Computed values

Within r2SCAN, CaCo<sub>2</sub>GeN (No. 63) is found to have a magnetic moment of 0.00 μB per atom.
La<sub>3</sub>CoIn (No. 167) was studied in r2SCAN, where its magnetic moment equals 0.00 μB per atom.
Within r2SCAN, Ag<sub>6</sub>PdF<sub>12</sub> (No. 148) is found to have a magnetic moment of 0.11 μB per atom.
Within r2SCAN, AgNpO2(SeO3) (P-1) is found to have a magnetic moment of 0.25 μB per atom.
Within r2SCAN+rVV10, CdZn<sub>3</sub>Te<sub>4</sub> (No. 121) is found to have a magnetic moment of 0.00 μB per atom.
Ca7Ni13 (Cmcm) was studied in r2SCAN (remark: the magnetic order is undecided), where its magnetic moment equals 0.10 μB per atom.
Within r2SCAN, a sheet of TiCl3 (+1% uniaxial strain along a shortest lattice vector) is found to have a magnetic moment of 0.25 μB per atom.
Within r2SCAN+rVV10, Cs<sub>2</sub>EuMgSb<sub>2</sub> (No. 115) is found to have a magnetic moment of 0.00 μB per atom.
Within r2SCAN, MnScHf3N5 (P3m1) is found to have a magnetic moment of 0.00 μB per atom.
Within HSE06+D3, Na<sub>2</sub>CdSnS<sub>4</sub> (No. 82) is found to have a magnetic moment of 0.00 μB per atom.
Within LDA+SOC, TaNbRu<sub>2</sub>Co<sub>2</sub>Al<sub>2</sub> (No. 115) (2/2 SL) is found to have a magnetic moment of 0.19 μB per atom.
Within r2SCAN, Hf<sub>2</sub>Ir<sub>5</sub>InB<sub>2</sub> (No. 127) is found to have a magnetic moment of 0.00 μB per atom.
Within r2SCAN+rVV10, LiRhZnSn (No. 216) is found to have a magnetic moment of 0.00 μB per atom.
Within r2SCAN+rVV10, SbB<sub>3</sub>O<sub>6</sub> (No. 5) is found to have a magnetic moment of 0.00 μB per atom.
Tl<sub>2</sub>TiO<sub>5</sub> (No. 62) was studied in r2SCANh, where its magnetic moment equals 0.00 μB per atom.
Within r2SCAN, ZrMoMn (No. 63) is found to have a magnetic moment of 0.00 μB per atom.
Ta4As3 (I-43d) was studied in r2SCAN, where its magnetic moment equals 0.00 μB per atom.
Within r2SCAN, HfTi<sub>2</sub>Al<sub>2</sub> (No. 127) is found to have a magnetic moment of 0.00 μB per atom.
Tl2Cu2PaS4 (C2/m) was studied in r2SCAN, where its magnetic moment equals 0.11 μB per atom.
Within r2SCAN, FeCo<sub>2</sub>Ni (No. 164) is found to have a magnetic moment of 1.83 μB per atom.
CuMg<sub>2</sub>InSe<sub>4</sub> (No. 121) was studied in r2SCAN+rVV10, where its magnetic moment equals 0.00 μB per atom.
Experiment gives BaFeO3 (cubic perovskite, Pm-3m) at ambient pressure a saturation moment per atom of 0.7 μB (powder, in a saturating field, magnetisation). Within rSCAN, cubic BaFeO<sub>3</sub> (at 1.5 GPa) is found to have a magnetic moment of 0.80 μB per atom.
Within HSE06, LuScMn<sub>2</sub>Ru<sub>2</sub>Si<sub>2</sub>Ge<sub>2</sub> (No. 21) (1/1 SL) is found to have a magnetic moment of 0.60 μB per atom.
Within r2SCAN, FrPtTeO6 (P312) is found to have a magnetic moment of 0.11 μB per atom.
Within r2SCAN, HfCo<sub>4</sub>Ga (No. 216) is found to have a magnetic moment of 1.03 μB per atom.
NaCu6O8 (Pmn21) was studied in r2SCAN, where its magnetic moment equals 0.07 μB per atom.
Within vdW-DF-cx, YbAs (Fm-3m) is found to have a magnetic moment of 0.00 μB per atom.
CrHf<sub>2</sub>S<sub>4</sub> (No. 12) was studied in r2SCAN, where its magnetic moment equals 0.00 μB per atom.
FeTaTe<sub>2</sub> (No. 14) was studied in r2SCAN+rVV10, where its magnetic moment equals 0.50 μB per atom.
Within r2SCAN, RbCuTe<sub>2</sub>Se<sub>2</sub> (No. 19) is found to have a magnetic moment of 0.00 μB per atom.
Within PBEsol, ErOF (R-3m) is found to have a magnetic moment of 1.00 μB per atom.
Sc<sub>2</sub>SnP (No. 166) was studied in r2SCAN, where its magnetic moment equals 0.00 μB per atom.